According to vdW-DF-cx, trigonal Bi2In2Te5 (P-3m1, trigonal) has an E_f of -0.24 eV/atom. According to r2SCAN, tetragonal ZrPd9Ag2 (P4/mmm, tetragonal) has an elastic shear modulus of 52.5 GPa, a tensile modulus of 142 GPa, a lateral contraction ratio ν of 0.36, a crystal density of 11.2 g/cm3, a bulk modulus of 164 GPa and a universal anisotropy index (5G_V/G_R + K_V/K_R − 6) of 1.4. According to HSE06, tetragonal LaPtIn3 (I4mm, tetragonal) has a DOS near E_F (about ±0.2 eV) of 0.409 states/eV per atom. At the r2SCAN level, ThCr2Si2-type BaRu2As2 (I4/mmm) shows a 400–700 nm absorption cross section per volume of a sphere in water in the small-particle limit of 18 μm²/μm³ and a 700–1350 nm absorption cross section per volume of a sphere in water in the small-particle limit of 5.0 μm²/μm³. According to r2SCAN, monoclinic BiCuS2 (Pm, monoclinic) has a Cu quadrupolar coupling constant C_Q (absolute value) of 12.0 MHz and a Cu NQR frequency ν_NQR (highest line) of 6.89 MHz. According to HSE06 + spin-orbit coupling, Cd0.875Mg0.125S/Zn0.625Mg0.375S0.5Te0.5 on InP(001) has a conduction-band edge of Zn0.625Mg0.375S0.5Te0.5 above that of Cd0.875Mg0.125S of 0.983 eV, a valence-band edge of Cd0.875Mg0.125S above that of Zn0.625Mg0.375S0.5Te0.5 of -0.898 eV, a theoretical E_g(Cd0.875Mg0.125S) of 2.309 eV and a theoretical E_g(Zn0.625Mg0.375S0.5Te0.5) of 2.395 eV. According to r2SCAN, hexagonal SrIn6Sn4 (P-6m2, hexagonal) has a 400–700 nm absorption cross section per volume of a sphere in water in the small-particle limit of 8.5 μm²/μm³ and a 700–1350 nm absorption cross section per volume of a sphere in water in the small-particle limit of 2.7 μm²/μm³. At the r2SCAN level, orthorhombic HfCo5B2 (Immm, orthorhombic) shows a density of states at the Fermi energy including spin-orbit interaction of 0.59 per eV per atom and an E_coh with spin-orbit coupling of 5.44 eV/atom. According to r2SCAN+rVV10 shifted to the HSE06 gap, tetragonal Rb5PtO2Se (P4/mmm, tetragonal) has a theoretical absorption onset energy minus bandgap of 1.05 eV, a photon energy hν at the 10 per micron onset of direct absorption of 2.73 eV, a coefficient of direct absorption for 589 nm light of 0.028 per μm and an ideal solar conversion efficiency of a 0.5 micron thick PV cell without phonon-assisted absorption of 4.5 %. At the r2SCAN+rVV10 level, monoclinic La2SiN2S2 (P21, monoclinic) shows a crystal density of 4.87 g/cm3, an energy above the convex hull of competing phases of 218 meV per atom and a cohesive energy of 5.99 eV/atom. According to r2SCAN, YMgRh4Ga2 (P4/mmm) has a λ_dip (reflectance) of 470 nm and a reflectance at the dip minimum of 43 %. According to HSE06 + spin-orbit coupling, electrons in AgBiW2O8 (C2/m) has a thermoelectric power at 300 K and a carrier density of 1e+18 cm⁻³ of -570 μV/K, a thermoelectric power at 300 K and a carrier density of 1e+19 cm⁻³ of -373 μV/K, a thermoelectric power at 300 K and a carrier density of 1e+20 cm⁻³ of -182 μV/K and a thermoelectric power at 300 K and a carrier density of 1e+21 cm⁻³ of -49 μV/K. According to r2SCAN+rVV10, stannite copper cadmium tin sulfide (I-42m, tetragonal) has a crystal density of 4.83 g/cm3, an energy above the convex hull of competing phases of 7 meV per atom and a cohesive energy of 3.70 eV/atom. In the lab, it shows a density of 4.778 g/cm³ (stannite, 300 K, X-ray). At the r2SCAN level, LaPdAl2 (Cmcm) shows a principal component of the electric field gradient at the lanthanum site of 15.3 ×10²¹ V/m², a La quadrupolar asymmetry parameter η_Q of 0.83, a La quadrupolar coupling constant C_Q (absolute value) of 76.3 MHz, a La NQR frequency ν_NQR (highest line) of 15.1 MHz, a principal component of the electric field gradient at the palladium site of -3.18 ×10²¹ V/m² and a Pd quadrupolar asymmetry parameter η_Q of 1. According to HSE06 + spin-orbit coupling, holes in orthorhombic indium sulfide (In2S3) (Cmc21, orthorhombic) has a thermoelectric power at 300 K and a carrier density of 1e+18 cm⁻³ of 674 μV/K, a thermoelectric power at 300 K and a carrier density of 1e+19 cm⁻³ of 476 μV/K, a thermoelectric power at 300 K and a carrier density of 1e+20 cm⁻³ of 282 μV/K and a thermoelectric power at 300 K and a carrier density of 1e+21 cm⁻³ of 111 μV/K. According to HSE06, Hg_{S} in cubic ordered Mg0.25Hg0.75S (P-43m, cubic) has a (+/2+) thermodynamic transition level above the valence band edge of 1.34 eV, a (+/2+) thermodynamic transition level below the conduction band edge of 0.02 eV, a (0/+) thermodynamic transition level above the valence band edge of 1.37 eV and a (0/+) thermodynamic transition level below the conduction band edge of 0.00 eV. According to r2SCAN and r2SCAN+rVV10, rhombohedral Bi2TeS2 (R-3m, rhombohedral) has a clamped-ion dielectric permittivity ε(∞) of 15.5, an ionic contribution to the dielectric constant of 63.7, an optical index n of 3.94, a birefringence δ of 1.178, a reflectivity below the band gap of 0.354 and a high-frequency polarizability α_∞ of 28.6 Å³ per formula unit. According to r2SCAN, a self-trapped hole in rhombohedral K2LiAlH6 (R-3m, rhombohedral) has an energy gain of the trapped state over the delocalized state of 0.03 eV, a trap level above the valence band edge of 0.76 eV and a strain energy of the distorted lattice of 0.73 eV. According to r2SCAN, frohbergite (iron ditelluride) has a theoretical band gap E_g of 0.40 eV. Experiment gives it a band gap of 0.35 eV (electrical transport). At the PET-OMat-S (machine-learned potential) level, MnAs (P63/mmc) shows an E_f of -0.25 eV/atom. As measured, MnAs (P63/mmc) has a formation enthalpy of -13.7 kcal/mol (298 K). At the r2SCAN level, monoclinic Ca3Ga2Si4 (C2/m, monoclinic) shows an elastic shear modulus of 39.1 GPa, a tensile modulus of 96.7 GPa, a lateral contraction ratio ν of 0.24, a crystal density of 3.27 g/cm3, a bulk modulus of 54.3 GPa and a universal anisotropy index (5G_V/G_R + K_V/K_R − 6) of 0.70. At the PBEsol + spin-orbit coupling level, ZrSi2-type hafnium digermanide shows an electron–phonon mass-enhancement parameter λ of 0.35, a proportion of the total e-ph coupling strength λ carried by the three lowest-lying branches of 20 %, a superconducting critical temperature T_c of 0.00 K, a superconducting critical temperature T_c (anisotropic calculation) of 0.11 K, a phonon-enhanced Sommerfeld coefficient of 2.9 mJ/(K² mol of formula units) and a N_↑(E_F) + N_↓(E_F) of 0.30 per eV per atom. In experiments on HfGe2 (Cmcm), the superconducting temperature is 2.2 K. At the r2SCAN with HSE06 band edges level, N_{O} in tetragonal ordered Sr0.5Ca0.5O (I41/amd, tetragonal) (Δμ at the growth limit of lowest defect ΔH_f) shows a formation energy at the VBM for charge state +3 of -1.30 eV, a formation energy at the VBM for charge state +2 of -1.19 eV, a formation energy at the VBM for charge state +1 of -0.12 eV, a formation energy at the VBM for charge state 0 of 1.00 eV and a formation energy at the VBM for charge state -1 of 3.62 eV. According to r2SCAN, cubic MnRh2S4 (Fd-3m, cubic) (T = 600 K) has a frequency at which the normalised accumulated lattice thermal conductivity for 100 nm crystallites reaches 50% of 78 1/cm and a frequency at which the normalised accumulated lattice thermal conductivity for 100 nm crystallites reaches 90% of 153 1/cm. At the SCAN level, orthorhombic Ta5Ru3 (Cmmm, orthorhombic) shows a DOS near E_F (about ±0.2 eV) of 0.565 states/eV per atom. According to r2SCAN, monoclinic TmCr6GaGe5 (Pm, monoclinic) has an E_f of -0.19 eV/atom. At the r2SCAN with HSE06 band edges level, interstitial Al in hexagonal BaAl2O4 (P63) (in the growth that favours it most) (remark: further charges may be stable) shows a formation energy at the VBM for charge state +3 of -9.57 eV, a formation energy at the VBM for charge state 0 of 4.07 eV and a formation energy at the VBM for charge state -1 of 9.92 eV. According to r2SCAN+U, tetragonal CuPdO2 (I41/amd, tetragonal) has an E_f of -0.74 eV/atom. According to r2SCAN+SOC, Bi_{Sn} in tetragonal Hf4NiSn (P4/mcc, tetragonal) (substituted fraction x = 1/4) (remark: doubtful: it includes the strain energy of another functional's geometry) has a substitution energy of 0.78 eV. At the r2SCAN level, LiPdAlF6 (P-31c) (at 600 K) shows a median mean free path of heat-carrying phonons of 13 nm, a median group velocity v_g of the heat carriers of 3.2 km/s and a median lifetime of the phonons responsible for heat conduction of 3.4 ps. At the r2SCAN+rVV10 level, monoclinic La6P2Te3Se (C2/m, monoclinic) shows a R at λ = 450 nm of 25 %, a R at λ = 550 nm of 21 %, a R at λ = 633 nm of 12 % and a R at λ = 650 nm of 11 %. At the r2SCAN level, PbPdO2 (Imma) shows a N(E_F) of 0.014 per eV per atom.